Calculated properties

formula; space group; lab value; theory; remark; result
monoclinic Ca5 Co1 O6; C2/m, No. 12; -; r2SCAN+U; -; "ΔE_hull 39 meV atom⁻¹; density 3.77 g/cm3"
triclinic C22H32CuF2N4O6; P-1, No. 2; -; r2SCAN+rVV10; -; "ΔE_hull 185 meV atom⁻¹; atomization energy per atom 4.63 eV atom⁻¹; density 1.64 g/cm3"
tetragonal Br5 Cs2 F1 Pa1; I4mm, No. 107; -; r2SCAN+rVV10; -; "ΔE_hull 39 meV atom⁻¹; atomization energy per atom 4.10 eV atom⁻¹; density 4.64 g/cm3; SOC-corrected formation energy -2.238 eV atom⁻¹"
tetragonal Be2 Eu2 Ge1 O7; P-42_1m, No. 113; -; r²SCAN; -; "ΔE_hull 0.0 meV atom⁻¹; atomization energy per atom 5.80 eV atom⁻¹; density 6.17 g/cm3"
CsPrMo2O8; Pccm; -; r²SCAN; 4f levels left out; "ΔE_hull 0.0 meV atom⁻¹; density 4.77 g/cm3"
cubic Ba4 Li1 O12 U3; Im-3m, No. 229; -; r2SCAN+U; One compound that might be among its lowest competing phases, Ba17U11O42 (from the Materials Project, space group P-1, with 70 atoms in its primitive cell), went uncalculated, so the energy above the hull may be too low; ΔE_hull 8 meV atom⁻¹
monoclinic Ag1 Br6 K2 Sb1; P2_1/c, No. 14; -; r2SCAN+rVV10; -; "ΔE_hull 0.0 meV atom⁻¹; atomization energy per atom 2.84 eV atom⁻¹; density 4.19 g/cm3; SOC-corrected formation energy -1.163 eV atom⁻¹"
trigonal O8 P2 Rb2 Sn1; P-3, No. 147; -; r²SCAN; -; "ΔE_hull 0.0 meV atom⁻¹; atomization energy per atom 4.98 eV atom⁻¹; density 3.79 g/cm3; SOC-corrected formation energy -2.348 eV atom⁻¹"
trigonal As2 Ba1 Hf1 O8; P-3, No. 147; -; r²SCAN; -; "ΔE_hull 14 meV atom⁻¹; atomization energy per atom 5.47 eV atom⁻¹; density 5.30 g/cm3; SOC-corrected formation energy -2.399 eV atom⁻¹"
Rb2Sn2BiSb; P3m1; -; r2SCAN+rVV10; -; "ΔE_hull 1 meV atom⁻¹; atomization energy per atom 2.71 eV atom⁻¹; density 5.23 g/cm3; SOC-corrected formation energy -0.383 eV atom⁻¹"
K3Ca(PO4)2; C2/m; -; r²SCAN; -; "ΔE_hull 32 meV atom⁻¹; atomization energy per atom 4.99 eV atom⁻¹; density 2.79 g/cm3"
triclinic Ge2 Hf1 Na2 O7; P-1, No. 2; -; r²SCAN; -; "ΔE_hull 0.0 meV atom⁻¹; atomization energy per atom 5.42 eV atom⁻¹; density 5.00 g/cm3; SOC-corrected formation energy -2.402 eV atom⁻¹"
orthorhombic B1 Ca2 F1 N2; Pnma, No. 62; density 2.745 g/cm³ (orthorhombic, from X-ray cell); r²SCAN; -; "ΔE_hull 0.0 meV atom⁻¹; atomization energy per atom 5.57 eV atom⁻¹; density 2.76 g/cm3"
RbInH2; Pnma; -; r²SCAN; -; "ΔE_hull 12 meV atom⁻¹; atomization energy per atom 2.18 eV atom⁻¹; density 3.75 g/cm3"
K2CrU2Se6; C2/m; -; r2SCAN+rVV10; -; "ΔE_hull 59 meV atom⁻¹; atomization energy per atom 4.47 eV atom⁻¹; density 5.48 g/cm3; SOC-corrected formation energy -1.390 eV atom⁻¹"
monoclinic Ag1 Gd1 O12 P4; P2_1/c, No. 14; -; r²SCAN; -; "ΔE_hull 0.0 meV atom⁻¹; atomization energy per atom 5.47 eV atom⁻¹; density 4.14 g/cm3"
RaCaMgP2; Cmc21; -; r2SCAN+rVV10; -; "ΔE_hull 0.0 meV atom⁻¹; atomization energy per atom 3.77 eV atom⁻¹; density 4.32 g/cm3; SOC-corrected formation energy -1.215 eV atom⁻¹"
Ca3BN2I3; R32; -; r2SCAN+rVV10; -; "ΔE_hull 0.0 meV atom⁻¹; atomization energy per atom 4.64 eV atom⁻¹; density 3.65 g/cm3; SOC-corrected formation energy -1.637 eV atom⁻¹"
monoclinic Ca1 Mn1 O6 Sr1 Ti1; P2_1, No. 4; -; r2SCAN+U; -; "ΔE_hull 12 meV atom⁻¹; density 4.88 g/cm3"
LiGaSnF6; P312; -; r²SCAN; -; "ΔE_hull 23 meV atom⁻¹; atomization energy per atom 4.23 eV atom⁻¹; density 4.35 g/cm3; SOC-corrected formation energy -2.782 eV atom⁻¹"
tetragonal Br2 Gd1 La1 O2; P4mm, No. 99; -; r2SCAN+rVV10; -; "ΔE_hull 18 meV atom⁻¹; atomization energy per atom 6.12 eV atom⁻¹; density 6.55 g/cm3"
Sr2ZrTiO6; Fm-3m; -; r²SCAN; -; "ΔE_hull 27 meV atom⁻¹; atomization energy per atom 6.60 eV atom⁻¹; density 5.23 g/cm3"
orthorhombic-I zirconium dioxide; Pbca, No. 61; ZrO2 (phase not stated): cohesive energy 7.573 eV per atom (heats of formation), density 6.1 g/cm³ (structural zirconia ceramic); r²SCAN; -; "ΔE_hull 13 meV atom⁻¹; atomization energy per atom 7.52 eV atom⁻¹; density 6.04 g/cm3"
monoclinic Ba1 F7 V2; P2_1/c, No. 14; -; r2SCAN+U; -; "ΔE_hull 0.0 meV atom⁻¹; density 4.53 g/cm3"